Simulation summary

## zinc-blende ZnS (F-43m), -1% biaxial strain in the (111) plane
DFT-PBEsol results
remark: without LO-TO splitting
highest phonon wavenumber at q = 0 (without LO–TO splitting): 287 cm⁻¹
measured: unstrained ZnS (F-43m): highest zone-centre phonon 276.9 cm⁻¹ (inelastic neutron scattering at room temperature)

## orthorhombic CaInBr3 (Cmcm, #63)
r²SCAN+rVV10 results
remark: without LO-TO splitting
highest phonon wavenumber at q = 0 (without LO–TO splitting): 217 cm⁻¹

## monoclinic BaSi7N10 (Pc, #7)
DFT-r2SCAN results
remark: without LO-TO splitting
highest phonon wavenumber at q = 0 (without LO–TO splitting): 1202 cm⁻¹

## TiMnCoSn (F-43m)
PET-OMat-S (machine-learned potential) results
remark: without LO-TO splitting
highest phonon wavenumber at q = 0 (without LO–TO splitting): 253 cm⁻¹

## MnV4Se8 (F-43m)
DFT-r2SCAN results
remark: without LO-TO splitting
highest phonon wavenumber at q = 0 (without LO–TO splitting): 319 cm⁻¹

## Ba3LaY3O9 (R3)
DFT-r2SCAN results
remark: without LO-TO splitting
highest phonon wavenumber at q = 0 (without LO–TO splitting): 643 cm⁻¹

## rhombohedral Ti2PdAl3 (R-3m, #166)
DFT-PBEsol results
remark: without LO-TO splitting
highest phonon wavenumber at q = 0 (without LO–TO splitting): 525 cm⁻¹

## orthorhombic Al5PAsSb3 (Imm2, #44), at 3 GPa
DFT-r2SCAN results
remark: without LO-TO splitting
highest phonon wavenumber at q = 0 (without LO–TO splitting): 410 cm⁻¹

## L12 Fe3Pt (Pm-3m, #221), under biaxial strain of -1.2% in the (110) plane
MACE-MPA-0 (machine-learned potential) results
remark: without LO-TO splitting
highest phonon wavenumber at q = 0 (without LO–TO splitting): 222 cm⁻¹

## γ-TiAl (P4/mmm)
PET-MAD-S 1.6 (machine-learned potential) results
remark: without LO-TO splitting
highest phonon wavenumber at q = 0 (without LO–TO splitting): 334 cm⁻¹

## rhombohedral CuCrSe2 (R3m, #160), at 5 GPa
MACE-MPA-0 (machine-learned potential) results
remark: without LO-TO splitting
highest phonon wavenumber at q = 0 (without LO–TO splitting): 271 cm⁻¹

## orthorhombic Y2RuNiZn (Imm2, #44)
PET-OMat-S (machine-learned potential) results
remark: without LO-TO splitting
highest phonon wavenumber at q = 0 (without LO–TO splitting): 201 cm⁻¹

## Ti4GaC3 MAX phase
DFT-r2SCAN results
remark: without LO-TO splitting
highest phonon wavenumber at q = 0 (without LO–TO splitting): 700 cm⁻¹

## chalcopyrite CuAlSe2 (I-42d, #122), uniaxially strained by +2.25% along [110], zero transverse strain
PET-OMat-S (machine-learned potential) results
remark: without LO-TO splitting
highest phonon wavenumber at q = 0 (without LO–TO splitting): 340 cm⁻¹

## monoclinic C8H18N2O4 (C2/m, #12), at 1 GPa
PET-OMat-S+D3(BJ) (machine-learned potential) results
remark: without LO-TO splitting
highest phonon wavenumber at q = 0 (without LO–TO splitting): 3083 cm⁻¹

## tetragonal Zn2SnSiAs4 (I-42m, #121), at 0.5 GPa
DFT-PBEsol results
remark: without LO-TO splitting
highest phonon wavenumber at q = 0 (without LO–TO splitting): 405 cm⁻¹

## ZrRhBi (F-43m)
DFT-r2SCAN results
remark: without LO-TO splitting
highest phonon wavenumber at q = 0 (without LO–TO splitting): 192 cm⁻¹

## ZrTe2 (P21/m)
DFT-r2SCAN results
remark: without LO-TO splitting
highest phonon wavenumber at q = 0 (without LO–TO splitting): 201 cm⁻¹

## trigonal SrCd2Bi2 (P-3m1, #164)
BEEF-vdW results
remark: without LO-TO splitting
highest phonon wavenumber at q = 0 (without LO–TO splitting): 109 cm⁻¹

## rhombohedral HgCdSTe (R3m, #160), under biaxial strain of -2% in the (0001) plane
DFT-r2SCAN results
remark: without LO-TO splitting
highest phonon wavenumber at q = 0 (without LO–TO splitting): 259 cm⁻¹

## molybdenite (MoS2) (P6_3/mmc, #194)
r²SCAN+rVV10 results
remark: without LO-TO splitting
highest phonon wavenumber at q = 0 (without LO–TO splitting): 475 cm⁻¹
measured: highest zone-centre phonon 470 cm⁻¹ (300 K, infrared reflectivity)

## tetragonal Na2H4InO4I (P4/nmm, #129)
SevenNet-l3i5+D3(BJ) (machine-learned potential) results
remark: without LO-TO splitting
highest phonon wavenumber at q = 0 (without LO–TO splitting): 3526 cm⁻¹

## hexagonal Sc3SnN2 (P6_3/mmc, #194)
SevenNet-l3i5 (machine-learned potential) results
remark: without LO-TO splitting
highest phonon wavenumber at q = 0 (without LO–TO splitting): 516 cm⁻¹

## half-Heusler YPtSb
DFT-r2SCAN results
remark: without LO-TO splitting
highest phonon wavenumber at q = 0 (without LO–TO splitting): 184 cm⁻¹

## rhombohedral CdZn4S3Te2 (R3m, #160), +1.5% biaxial (11-20) strain at constant perpendicular cell length
DFT-r2SCAN results
remark: without LO-TO splitting
highest phonon wavenumber at q = 0 (without LO–TO splitting): 319 cm⁻¹

## cubic ScNbRh4 (F-43m, #216)
optPBE-vdW results
remark: without LO-TO splitting
highest phonon wavenumber at q = 0 (without LO–TO splitting): 323 cm⁻¹

## tetragonal Pt2CoIn (P4/mmm, #123)
DFT-PBEsol results
remark: without LO-TO splitting
highest phonon wavenumber at q = 0 (without LO–TO splitting): 206 cm⁻¹

## tetragonal Cs2CdMgI2Br4 (I4/mmm, #139)
DFT-PBEsol results
remark: without LO-TO splitting
highest phonon wavenumber at q = 0 (without LO–TO splitting): 222 cm⁻¹

## Zr3Se3S2Te (P1)
r²SCAN+rVV10 results
remark: without LO-TO splitting
highest phonon wavenumber at q = 0 (without LO–TO splitting): 302 cm⁻¹

## trigonal NaPbTlBr6 (P312, #149)
DFT-HSE06 results
remark: without LO-TO splitting
highest phonon wavenumber at q = 0 (without LO–TO splitting): 145 cm⁻¹

## SrHfAu2 (P4/mmm)
DFT (LDA) results
remark: without LO-TO splitting
highest phonon wavenumber at q = 0 (without LO–TO splitting): 149 cm⁻¹

## trigonal Al3PSb2 (P3m1, #156), ε_[0001] = -0.8%, uniaxial
DFT-PBEsol results
remark: without LO-TO splitting
highest phonon wavenumber at q = 0 (without LO–TO splitting): 431 cm⁻¹